Q: What does HSE06+BSE give for Ca₂CdWO₆ (I4/m, #87) (6 GPa)?
A: The lowest direct exciton binding energy is 0.740 eV and the refractive index at 589 nm including excitonic effects is 2.255.

Task: estimate the HSE06+BSE result for GeF4 (C2/c) (+3% biaxial strain in the (010) plane, other dimensions held).
Answer: lowest direct exciton binding energy 3.992 eV, lowest bright exciton energy 5.143 eV and refractive index at 589 nm including excitonic effects 1.421

In the lab, ScCuO2 (R-3m) shows an exciton binding of 0.38 eV (the top of a reported range from 0.3 eV).
Q: What does HSE06+BSE give for delafossite ScCuO2 (R-3m)?
A: The lowest direct exciton binding energy is 0.314 eV, the lowest bright exciton energy is 3.463 eV and the refractive index at 589 nm including excitonic effects is 2.429.

Task: estimate the HSE06+BSE result for LiK₂AlCl₆ (Fm-3m, #225).
Answer: lowest direct exciton binding energy 0.900 eV and refractive index at 589 nm including excitonic effects 1.815

In the lab, HfO2 (monoclinic, P21/c) shows a refractive index of 1.88 (film, at 630 nm, sputtered 120 min, 410 nm thick, spectrophotometry).
Task: estimate the HSE06+BSE result for monoclinic HfO₂.
Answer: lowest direct exciton binding energy 0.620 eV, lowest bright exciton energy 5.141 eV and refractive index at 589 nm including excitonic effects 2.143

Task: estimate the HSE06+BSE result for C₆H₁₂N₃OP (R3m, #160) (8 GPa).
Answer: lowest direct exciton binding energy 1.004 eV and refractive index at 589 nm including excitonic effects 1.880

Q: What does G0W0+BSE give for Cs₂SbF₅ (Cmcm, #63)?
A: The lowest direct exciton binding energy is 1.631 eV, the lowest bright exciton energy is 6.273 eV and the refractive index at 589 nm including excitonic effects is 1.606.

Task: estimate the HSE06+BSE result for ordered LiCl₀.₇₅Br₀.₂₅ (Pm-3m, #221).
Answer: lowest direct exciton binding energy 0.680 eV, lowest bright exciton energy 6.617 eV and refractive index at 589 nm including excitonic effects 1.897